We ran DFT-r2SCAN on NdScO3 in P63cm and found that its volume is 14.5 Å³/atom. Measurements on NdScO3 (Pnma) find a volume of 12.91 Å³/atom (diffraction).
We ran DFT-PBEsol on rhombohedral ZrNbP$_2$ in R3m, No. 160 and found that its volume is 16.9 Å³/atom.
When monoclinic Fe$_7$GaAl$_4$ in Cm, No. 8 is calculated with DFT-r2SCAN, the volume is 12.7 Å³/atom.
When cubic RhInSn in F$\bar{4}$3m, No. 216 is calculated with DFT-r2SCAN, the volume is 21.0 Å³/atom.
We ran DFT-r2SCAN on tetragonal SrFe$_2$AsP in I4mm, No. 107 and found that its volume is 18.9 Å³/atom.
We ran DFT-PBEsol on tetragonal SrTiO$_3$ in I4/mcm, No. 140 and found that its volume is 11.8 Å³/atom. In the lab, it shows a volume of 11.84 Å³/atom (diffraction).
When C10H10BrNS in P-1 is calculated with r2SCAN+rVV10, the volume is 10.7 Å³/atom. When C10H10BrNS (P-1) is measured, the volume is 11.04 Å³/atom (153 K, diffraction).
We ran DFT-r2SCAN on TiTaNb2C4 in P2/m and found that its volume is 10.9 Å³/atom.
We ran r2SCAN+rVV10 on triclinic C$_{30}$H$_{30}$N$_2$O$_{16}$Tm$_2$ in P$\bar{1}$, No. 2 and found that its volume is 9.6 Å³/atom.
When PtS in P42/mmc is calculated with PET-OMAD-S (machine-learned potential), the volume is 18.3 Å³/atom. Experiment gives it a volume of 18.36 Å³/atom (diffraction).
We ran DFT-PBEsol on rhombohedral MgZrO$_3$ in R32, No. 155 and found that its volume is 12.4 Å³/atom.
When monoclinic Y$_2$MgRhO$_6$ in P2$_1$/c, No. 14 is calculated with DFT-r2SCAN, the volume is 11.3 Å³/atom.
When monoclinic TlRhF$_5$ in C2/c, No. 15 is calculated with DFT-r2SCAN, the volume is 17.1 Å³/atom.
When stillwellite-type BaBAsO$_5$ is calculated with DFT-r2SCAN, the volume is 13.8 Å³/atom. Measurements on BaBAsO5 (P31) find a volume of 13.54 Å³/atom (diffraction).
We ran DFT-HSE06 on tetragonal La$_3$AuGa$_2$ in P4/mmm, No. 123 and found that its volume is 27.0 Å³/atom.
When monoclinic CdHg$_3$Mg$_4$S$_2$Se$_6$ in Cm, No. 8 (-1% [010] uniaxial strain) is calculated with DFT-r2SCAN, the volume is 26.8 Å³/atom.
We ran optB88-vdW on rhombohedral TiF$_2$ in R3m, No. 160 and found that its volume is 11.6 Å³/atom. As measured, TiF2 (Fm-3m) has a volume of 11.42 Å³/atom (diffraction).
When hexagonal CaSc$_3$ in P$\bar{6}$m2, No. 187 is calculated with r2SCAN-L, the volume is 27.6 Å³/atom.
We ran DFT (LDA) on trigonal Hg$_4$Zn$_2$S$_3$Se$_3$ in P3m1, No. 156 (biaxially strained by -0.75% in the (0001) plane) and found that its volume is 24.2 Å³/atom.
We ran MACE-MPA-0 (machine-learned potential) on orthorhombic BiGaAlAs$_3$ in C222$_1$, No. 20 and found that its volume is 27.3 Å³/atom.
When trigonal Sc$_3$HfSn$_2$C$_2$ in P3m1, No. 156 is calculated with DFT-r2SCAN, the volume is 18.0 Å³/atom.
We ran TM on orthorhombic Pd$_4$Ga in Cmmm, No. 65 and found that its volume is 15.6 Å³/atom.
When monoclinic Ag$_2$PbO$_2$ in C2/c, No. 15 (biaxially strained by +1.2% in the (010) plane) is calculated with PET-OMat-S (machine-learned potential), the volume is 18.6 Å³/atom. Experimentally, unstrained Ag2PbO2 (C2/c) has a volume of 17.34 Å³/atom (diffraction).
When monoclinic K$_3$SnTe$_3$ in P2$_1$/c, No. 14 is calculated with r2SCAN+rVV10, the volume is 39.5 Å³/atom. When it is measured, the volume is 40.08 Å³/atom (diffraction).